According to SOGGA, Pb₆CdTe₇ (lead cadmium telluride) (I4/mmm) has a computed direct gap Eg,dir of 0.799 eV.
At the mBJ level, PbGe₂Te₃ (Cm) (+2% biaxial strain in the (001) plane, other dimensions held) shows a computed direct gap Eg,dir of 1.166 eV.
At the HSE06 level, KScSSe (P3m1) shows a computed direct gap Eg,dir of 3.054 eV.
At the r2SCAN50 level, Ca₄N₂Se (Cmcm) shows a computed direct gap Eg,dir of 4.267 eV.
According to HSE06, CaTiN₂ (calcium titanium nitride) (I4̄2d) has a computed direct gap Eg,dir of 3.851 eV.
According to HSE06, Zn2CdO3 (Cmc21) has a computed direct gap Eg,dir of 1.874 eV.
According to evGW0@r2SCAN, InAlP₂ (indium aluminum phosphide) (R3m) (+3% biaxial strain in the (11-20) plane) has a computed direct gap Eg,dir of 1.815 eV. When In0.5Al0.5P (zincblende random alloy, F-43m) is measured, the smallest direct gap is 2.6 eV (film, low-temperature optical absorption).
According to LDA, a film, in (100) orientation, of Rb₂NiSb₂ (rubidium nickel antimonide) (about 7 Å thick (on the ordered crystal's own axes), with Bi for the outermost Sb) has a computed direct gap Eg,dir of 0.223 eV.
According to r2SCANh, Al₄BSb₅ (I4̄m2) has a computed direct gap Eg,dir of 0.894 eV.
At the SG4 level, Zn₂SSe (P4̄m2) shows a computed direct gap Eg,dir of 1.585 eV.
At the HSE06 level, rutile SnO₂ (P4₂/mnm) (+2.4% biaxial strain in the (110) plane) shows a computed direct gap Eg,dir of 2.346 eV. As measured, unstrained SnO2 (rutile, P42/mnm) has a band gap of 3.59 eV.
According to SCAN0, RaSb₂O₆ (P3̄1m) (+3% biaxial strain in the (0001) plane, other dimensions held) has a computed direct gap Eg,dir of 5.010 eV.
According to HSE06, ScSbF6 (C2/m) (on the lattice of InSbF6) has a computed direct gap Eg,dir of 5.664 eV.
At the LAK level, KTlO₂ (potassium thallium oxide) (R3̄m) shows a computed direct gap Eg,dir of 1.507 eV.
According to LAK, rutile HfO₂ (+1% biaxial strain in the (001) plane) has a computed direct gap Eg,dir of 4.542 eV. Experimentally, unstrained HfO2 (phase not stated) has a smallest direct gap of 5.9 eV.
According to HSE06, Mg₂Zn₂S₂TeSe (Pm) has a computed direct gap Eg,dir of 2.066 eV and a median energy of optical transitions of 6.902 eV.
At the HISS+SOC level, the (001) surface of CsAu2F7 (C2/c) (6.3 Å film) shows a computed direct gap Eg,dir of 5.240 eV.
At the DD-r2SCANH level, InSiS₃ (P3̄1m) (+3% uniaxial strain along [1-100]) shows a computed direct gap Eg,dir of 3.172 eV.
According to r2SCAN, BeOsGe (beryllium osmium germanide) (I4mm) has a computed direct gap Eg,dir of 1.551 eV.
According to HSE06, Ag₂ZnPbS₄ (silver zinc lead sulfide) (I4̄2m) (at 3 GPa) (remark: doubtful) has a computed direct gap Eg,dir of 0.490 eV.
According to r2SCAN+rVV10, ZnCd4S2Se3 (R3m) has a computed direct gap Eg,dir of 1.030 eV.
According to GW (G0W0 from PBE), KNO₃ (R3m) has a computed direct gap Eg,dir of 7.095 eV.
At the DD-RSH-CAM level, Zn3AsCl2I (Pm) (on the lattice of Zn3PCl2I) shows a computed direct gap Eg,dir of 2.938 eV.
According to rSCAN, the Ta-Co-Sn compound TaCoSn (F4̄3m) (on the lattice of VCoSn) has a computed direct gap Eg,dir of 1.795 eV.
According to HISS, MgGa2Se4 (P-42m) has a computed direct gap Eg,dir of 2.649 eV. Measurements on MgGa2Se4 (defect chalcopyrite-like, tetragonal, I-4) find a band gap of 2.96 eV (powder, 300 K, UV-Vis-NIR diffuse reflectance).
According to vdW-DF-C09, ZnHgSSe (P3m1) (-4.5% biaxial strain in the (10-10) plane, other dimensions held) has a computed direct gap Eg,dir of 0.684 eV.
According to TASK, MgCd4Te5 (I-4m2) (-2% biaxial strain in the (001) plane) has a computed direct gap Eg,dir of 2.250 eV.
At the rSCAN level, AuIrS2 (R-3m) shows a computed direct gap Eg,dir of 1.698 eV.
According to HSE06, BaTiF₆ (barium titanium fluoride) (R3̄m) has a computed direct gap Eg,dir of 6.746 eV.
According to HLE16, CdMg7S6Se2 (P3m1) has a computed direct gap Eg,dir of 3.537 eV.
At the HSE06 level, ScZn2SbSO5 (P1) shows a computed direct gap Eg,dir of 2.998 eV.
According to evGW0@r2SCAN, Cs₂ZrI₃Cl₃ (Fmm2) has a computed direct gap Eg,dir of 4.667 eV.